Simulation summary

InTe (I4/mcm) | DFT-PBEsol | volumetric mass density: 6.61 g/cm3 | formation energy ΔEcp relative to the most competing phases: 31 meV per atom | Fermi-level density of states: 0.11 per eV per atom [measured: density = 6.29 g/cm³ (298 K)]
Pb3CdS4 (P4/mmm) | DFT-PBEsol | formation energy per atom: -0.53 eV per atom
orthorhombic YPt₅Sn₂ (Immm) | DFT-r2SCAN | second-order elastic constant C11: 196 GPa | second-order elastic constant C12: 99.1 GPa | second-order elastic constant C13: 143 GPa | second-order elastic constant C22: 299 GPa | second-order elastic constant C23: 115 GPa | second-order elastic constant C33: 253 GPa
hafnium(III) nitride, thin (112̄0)-oriented layer, thickness ≈ 8 Å, Mo substituted for the outermost Hf | DFT-PBEsol | mean density of states in a window of roughly ±0.2 eV centred on EF: 0.506 states/eV per atom
triclinic silver(II) sulphate (P1̄), -1.5% biaxial strain parallel to (010) | WC | volume per atom: 13.3 Å3/atom
orthorhombic Ca₄N₂S (Cmcm) | r²SCAN + spin-orbit coupling | a-axis electrical conductivity per relaxation time σ/τ of the undoped material at 900 K: 0.0019 ×10¹⁸ per Ω m s | σbb/τ at zero doping and T = 900 K: 0.0012 ×10¹⁸ per Ω m s | conductivity-to-relaxation-time ratio (undoped, c direction, 900 K): 0.00085 ×10¹⁸ per Ω m s
cubic Ba₄YBi₃O₁₂ (Im3̄m) | DFT-r2SCAN | real part ε1 of the complex permittivity for 633 nm light: 4.4 | imaginary relative permittivity (2nk) at 633 nm: 1.9
1T-VS2 (P-3m1) | HSE12s | highest spin magnetic moment among all atomic sites: 1.277 Bohr magnetons
rhombohedral chromium germanium tritelluride (R3̄) | rev-vdW-DF2 | volume per atom: 28.0 Å3/atom [measured: volume = 27.36 Å³/atom (270 K, diffraction)]
Sc5RuRh4 (P4/mmm) | DFT-r2SCAN | absorptive part of the interband relative permittivity at 3 eV: 8.4 | absorptive part of the interband relative permittivity at 5 eV: 13
monoclinic Hf₃TeBr₇ (Cm) | r²SCAN+rVV10 | VBM-referenced center of mass of the occupied Br 4p partial DOS: -4.25 eV
tetragonal Mg₅In₄ (I4/mmm) | DFT-r2SCAN | PDOS(EF) of indium 5s orbitals per eV per atom of In: 0.12 | PDOS(EF) of indium 5p orbitals per eV per atom of In: 0.46
(101̄1)-oriented hexagonal Zr₅Sn₃P surface (P6₃/mcm), ZrSn-terminated, with ZrSn and Zr beneath and, on the other side, Zr₂P-terminated, with ZrSn beneath | DFT-r2SCAN | mean E_surf: 1.62 J m⁻² | mean surface stress (fxx + fyy)/2 (tension positive): 1.4 N/m
trigonal Cu₂CrGaO₄ (P3̄m1), FM configuration | DFT-PBEsol | unit-cell parameter a: 2.969 angstrom | c-axis lattice parameter: 11.37 angstrom | volumetric mass density: 5.985 g/cm3 | nearest-neighbor distance averaged over all atoms: 1.873 angstrom
tetragonal Ni₂Ag₂SnSb (P4mm) | DFT-PBEsol | wavenumber of the lowest-lying optical phonon at the Brillouin zone centre (negative if imaginary): 69.83 cm^-1
orthorhombic LiHgCl₃ (Cmc2₁) | r²SCAN+rVV10 | volume per atom: 23.6 Å3/atom
rhombohedral CaGe(BO₃)₂ (R3̄), B monovacancy | DFT-HSE06 | transition level ε(-3/-2) measured from the VBM: 3.83 eV | transition level ε(-3/-2) measured down from the CBM: 2.87 eV
monoclinic PdGeSe₃ (C2/m), I dopant on a Se site (site 1 of 3), site fraction 1/18 | rVV10 | substitutional energy: 0.34 eV
InAlSb2 (R3m), Sb vacancy, site 3a at 0 0 0.62, in the growth that favours it most | r²SCAN+rVV10 with HSE06 band edges (remark: further charges may be stable) | charge-state +1 formation energy (EF at the VB maximum): 1.71 eV | charge-state 0 formation energy (EF at the VB maximum): 1.85 eV | charge-state -1 formation energy (EF at the VB maximum): 2.20 eV | charge-state -2 formation energy (EF at the VB maximum): 3.17 eV | charge-state -3 formation energy (EF at the VB maximum): 4.23 eV
monoclinic LiMgCl₃ (C2/m) | DFT-r2SCAN | E above hull: 21 meV per atom | atomisation energy per atom: 3.55 eV per atom | volumetric mass density: 2.23 g/cm3
phase III nitrate of potash, hole carriers | HSE06 + spin-orbit coupling | peak τ-scaled power factor σS²/τ at room temperature: 9.8 ×10¹⁰ W/(m K² s) | peak τ-scaled power factor σS²/τ at 600 K: 19 ×10¹⁰ W/(m K² s) | peak τ-scaled power factor σS²/τ at 900 K: 20 ×10¹⁰ W/(m K² s)
hexagonal TaNi₆Ga (P6̄m2) | DFT-r2SCAN | PDOS(EF) of tantalum 5d orbitals per eV per atom of Ta: 0.50 | PDOS(EF) of nickel 3d orbitals per eV per atom of Ni: 0.37 | PDOS(EF) of gallium 4s orbitals per eV per atom of Ga: 0.016 | PDOS(EF) of gallium 4p orbitals per eV per atom of Ga: 0.24
(101̄)-oriented monoclinic Na₂MgGeO₄ surface (Pc) | DFT-r2SCAN | surface energy: 0.98 J m⁻²
AmO2 (Fm-3m), +2.25% biaxial strain in the (001) plane | DFT-PBEsol | wavenumber of the lowest-lying optical phonon at the Brillouin zone centre (negative if imaginary): 312.6 cm^-1